Simulation summary

r2SCAN+rVV10 gives the NiB (010) (Cmcm)/Ga2O3 (100) (C2/m) interface a shortest interatomic distance across the interface of 2.13 angstrom and an interfacial dipole of 0.612 eV.
HSE06 predicts that TlPd3O4 (thallium palladium oxide) (space group No. 225) has a calculated minimum direct band gap of 2.74 eV, a bandgap calculated with spin–orbit coupling (SOC) of 1.97 eV and a calculated lowest direct bandgap including spin-orbit interaction of 1.97 eV.
r2SCAN+rVV10 gives Li3Ba2SrBi3 intermetallic (space group No. 193) a formation energy from the elements of -1.02 eV per atom.
r2SCAN + SOC gives electrons in MgGeO3 (space group P21/m) a largest ratio of power factor to scattering time at 300 K of 2.6 ×10¹⁰ W/(m K² s), a largest ratio of power factor to scattering time at 600 K of 7.3 ×10¹⁰ W/(m K² s) and a largest ratio of power factor to scattering time at 900 K of 13 ×10¹⁰ W/(m K² s).
r²SCAN gives Sr2Fe2Rh3B4 (strontium iron rhodium boride) (space group No. 69) a shear modulus of elasticity of 82 GPa and a Young's modulus of 206 GPa.
r²SCAN gives Sr4MgFe2O6S2 (space group No. 115) (temperature: 300 K) a phonon frequency below which 50% of the heat is carried of 69 cm-1 and a phonon frequency below which 90% of the heat is carried of 284 cm-1.
GGA-PBEsol predicts that CdAg intermetallic (space group No. 166) has an average volume per atom of 18.2 Å³ per atom. In the lab, CdAg (Pm-3m) shows a volume of 18.46 Å³/atom (diffraction).
r²SCAN gives Ba3Sn2 intermetallic (space group No. 96) (temperature: 600 K) a lattice thermal conductivity (κl) along [100] of 0.43 W/(m·K), a lattice thermal conductivity along the b axis of 0.43 W/(m·K) and a κ_lat (c axis) of 0.43 W/(m·K).